Computed values

When LiGaS2 (Pna21) is measured, the band gap is 4.15 eV (orthorhombic Pna21, single crystal, optical absorption).
Task: estimate the G0W0@r²SCAN result for β-NaFeO2-type LiGaS₂ (gap: G0W0, wavelength: 589, thickness: 500).
Answer: computed band gap by G0W0 to which the spectrum is moved 4.90 eV

Task: estimate the r²SCAN result for Cs2PaW3O12 (R-3m).
Answer: interband ε2 (3 eV) 0.22 and interband ε2 (5 eV) 4.4

Task: estimate the r²SCAN result for Na₂Tm₂B₂TeO₁₀ (P2₁/c, no. 14) (at 300 K).
Answer: cubic forces at classical thermal displacements percent of harmonic 14, four phonon percent of heat carrying phonons scattering 9 and tunnelling percent of conductivity 10

Q: What does r²SCAN give for the 189Os Mössbauer spectrum of Tm₃Os (Pnma, no. 62)?
A: The isomer shift against a source of ¹⁸⁹Ir (Os) is -2.34 mm/s.

Q: What does r²SCAN give for BiScO₃ (Pnma, no. 62)?
A: The energy above hull is 36 meV/atom, the cohesive energy is 5.50 eV/atom, the density is 7.67 g/cm³ and the formation energy with spin-orbit coupling is -2.439 eV/atom.

Q: What does HSE06+D3(BJ) give for TiNb₃S₈ (P-3m1, no. 164) (-1% biaxial strain in the (0001) plane)?
A: The computed band gap is 0.00 eV.

Q: What does r²SCAN give for NiPdPt₄ (P4/mmm, no. 123)?
A: The reflectance (450 nm) is 67 %, the reflectance (550 nm) is 71 %, the reflectance (633 nm) is 75 % and the reflectance (650 nm) is 75 %.

Q: What does r²SCAN+rVV10 give for an IrO₂ (100) [P4₂/mnm]/Ga₂O₃ (100) [C2/m] junction (remark: this method failed a lab check: work of separation)?
A: The work of separation is 1.56 J/m².

Q: What does r²SCAN give for Zr at infinite dilution in C40 TaSi₂ (remark: it replaces Ta; with a chemical potential of -1.38 eV for the replaced atom)?
A: The heat of solution from its element is -1.46 eV.

Q: What does HSE give for TlBaCeBr₆ (P-31c, no. 163)?
A: The computed band gap is 4.63 eV.

Task: estimate the r²SCAN result for Sc₅HfAl₆ (Immm, no. 71).
Answer: electrons per atom (filled shells, Sc 3d) 2.0, band centre from the Fermi level (filled shells, Sc 3d) -2.00 eV, electrons per atom (filled shells, Hf 5d) 3.3, band centre from the Fermi level (filled shells, Hf 5d) -2.31 eV, electrons per atom (filled shells, Al 3p) 2.3 and band centre from the Fermi level (filled shells, Al 3p) -2.94 eV

Q: What does r²SCAN with HSE06's shift give for a-Si₃₇.₈B₄.₇O₇.₅N₅₀.₁ (remark: a learned potential made the glass)?
A: The computed Tauc gap is 4.606 eV and the refractive index at 633 nm is 1.943.

Q: What does r²SCAN give for Y₄Fe₃Al₁₆ (P4/mmm, no. 123)?
A: The net moment is 0.00 μB per atom.

Task: estimate the r²SCAN result for ScHfB₄ (P6/mmm, no. 191).
Answer: mean Bader charge (Sc) 1.56 e, mean Bader charge (Hf) 1.73 e and mean Bader charge (B) -0.82 e

Experimentally, YAgTe2 (P3m1) has a density of 6.6 g/cm³ (trigonal, CuScS2 type, X-ray) and a = 4.323, c = 7.03 Å (trigonal, CuScS2 type).
Q: What does r²SCAN give for YAgTe₂ (P3m1, no. 156)?
A: The density is 5.890 g/cm³, the mean distance to the nearest neighbour is 2.847 Å, the lattice constant a is 4.479 Å, the lattice constant c is 7.333 Å and the mean distance from the Te site to its first shell of neighbours is 2.987 Å.

Q: What does r²SCAN give for LaAu₂GaAl (I-4m2, no. 119)?
A: The states at the Fermi level is 0.44 per eV per atom.

Q: What does HSE give for ScCrTeO₆ (P-31c, no. 163)?
A: The computed least direct gap is 4.24 eV.

Q: What does r²SCAN+rVV10 give for an Ir₃Ge₇ (110) [Im-3m]/Si₂CN₄ (100) [Aea2] junction?
A: The shortest distance across is 1.93 Å and the interface dipole is -0.35 eV.

Task: estimate the r²SCAN result for Ti₃Si₂ (P4/mbm, no. 127).
Answer: electron phonon coupling lambda 0.32, three lowest branches share of lambda 19 %, superconducting temperature 0.00 K, superconducting temperature anisotropic 0.00 K, Sommerfeld coefficient with phonon enhancement 11 mJ/(K² mol of formula units) and states of both spins at Fermi level 0.72 per eV per atom

Task: estimate the r²SCAN result for AgInTeS₄ (Imma, no. 74) (remark: has imaginary modes).
Answer: electronic permittivity 9.97, refractive index 3.16, birefringence 0.464, reflectance below the gap 0.269, electronic polarisability 29.7 Å³ per formula unit and highest polar longitudinal frequency 320 cm-1

Task: estimate the HSE result for K₂Mg₅Sn₃ (I4/mmm, no. 139).
Answer: computed band gap 0.00 eV

Q: What does r²SCAN give for ScMnGa (P6₃/mmc, no. 194)?
A: The plasma frequency is 2.65 eV, the rms Fermi velocity is 2.70 ×10⁵ m/s, the resistivity times mean free path is 20.7 ×10⁻¹⁶ Ω m², the lowest plasma frequency is 1.99 eV, the highest plasma frequency is 3.63 eV and the resistivity times mean free path along best axis is 12.5 ×10⁻¹⁶ Ω m².

Task: estimate the TASK result for Ag₂HfI₆ (R-3, no. 148).
Answer: hole mass (harmonic mean over directions) 0.937 m_e

Q: What does r²SCAN with HSE06 band edges give for largely disordered Ti₃Ni deposited on ZrO₂, interfacial oxygen 4.5 nm⁻² (remark: a learned potential made the glass; doubtful)?
A: The hole barrier is 4.272 eV.